When SnMg<sub>3</sub>Cl<sub>8</sub> in R-3m is calculated with r2SCAN+rVV10 shifted to the HSE06 gap, the refractive index at 589 nm (across c) is 1.91 and the refractive index at 589 nm (along c) is 1.84.

When N-site O (site 6 of 7) in VZrHf<sub>5</sub>N<sub>7</sub> in R3m (doped with 4.76% oxygen) is calculated with PBEsol (remark: doubtful), the density of states within about 0.4 eV of the Fermi level is 0.376 states/eV per atom, the spin polarisation near the Fermi level is 3.63 %, the net spin moment of the cell is 0.416 μB and the largest spin moment on one atom is 0.973 μB.

We ran r2SCAN on AuNi<sub>2</sub> in P4/nmm and found that its density is 13.45 g/cm³, its energy above competing phases is 80 meV/atom, its cohesive energy is 4.16 eV/atom and its states at Fermi level is 0.70 per eV per atom.

When ordered Cr<sub>2</sub>Ge<sub>0.5</sub>Si<sub>0.5</sub>C in P-6m2 is calculated with r2SCAN, the elastic constant (C11) is 210 GPa, the elastic constant (C12) is 83.5 GPa, the elastic constant (C13) is 90.7 GPa, the elastic constant (C33) is 318 GPa and the elastic constant (C44) is 105 GPa.

We ran vdW-DF-cx on α-magnesium sesquicarbide (remark: doubtful: it includes the strain energy of another functional's geometry) and found that its formation energy is 0.2 eV per atom. In experiments on it, the formation enthalpy is 79.5 kJ/mol (quoted from the NIST-JANAF tables).

We ran HSE06 on F on O's site next to a vacancy of N in Si2N2O in Cmc21 (remark: F_O–v_N(0) can rearrange into a lower defect; F_O–v_N can rearrange into a lower defect) and found that its transition level above valence band (+2/0) is 2.15 eV, its transition level below conduction band (+2/0) is 4.46 eV, its transition level above valence band (0/-1) is 4.63 eV and its transition level below conduction band (0/-1) is 1.98 eV.

When Rh2VO6 in P42/mnm is calculated with r2SCAN, the density is 6.41 g/cm³, the energy above competing phases is 24 meV/atom, the cohesive energy is 5.15 eV/atom and the states at Fermi level is 0.28 per eV per atom.

We ran r2SCAN+rVV10 on Sc<sub>2</sub>TeSe<sub>2</sub> in Immm and found that its energy above hull is 33 meV/atom, its cohesive energy is 5.03 eV/atom, its density is 4.70 g/cm³ and its formation energy with spin-orbit coupling is -1.761 eV/atom.

When MnZnF<sub>6</sub> in P312 is calculated with HSE06, the largest spin moment on one atom is 2.887 μB.

When YInSn in P3m1 is calculated with r2SCAN, the mean Bader charge (Y) is 1.57 e, the mean Bader charge (In) is -0.58 e and the mean Bader charge (Sn) is -0.99 e.

When H in an interstitial position in calcium metaphosphate in Cc (in the growth limit that most favours this defect) is calculated with r2SCAN with HSE06 band edges, the formation energy with Fermi level at valence band top (charge +1) is -2.35 eV and the formation energy with Fermi level at valence band top (charge -1) is 6.59 eV.

We ran r2SCAN shifted to the HSE06 gap on Fr2PbF8 in C2/m and found that its refractive index at long wavelengths is 1.37, its electronic permittivity is 1.88, its refractive index at 589 nm is 1.38, its birefringence at long wavelengths is 0.034, its birefringence at 589 nm is 0.035 and its Abbe number is 64.

When Bi<sub>5</sub>Rh<sub>6</sub>Sr<sub>3</sub> in Pmmn is calculated with r2SCAN, the volume is 24 Å³ per atom.

When AgSbS in C2/m (at 3 GPa) is calculated with HSE06 (remark: doubtful: this method may have relaxed the cell to another structure than the given one), the calculated band gap is 0.6 eV.

We ran r2SCAN+rVV10 with HSE06 band edges on Ba-site K in Ba<sub>2</sub>SiSe<sub>4</sub> in P2<sub>1</sub>/m (Wyckoff 2e, x = 0.3, y = 0.25, z = 0.58) (remark: further charges may be stable) and found that its transition level above valence band (0/-1) is 0.68 eV and its transition level below conduction band (0/-1) is 2.57 eV.

When ordered Ba<sub>0.5</sub>Ca<sub>0.5</sub>Mg<sub>2</sub>Bi<sub>2</sub> in Cmmm is calculated with HSE06, the formation energy is -0.6 eV per atom.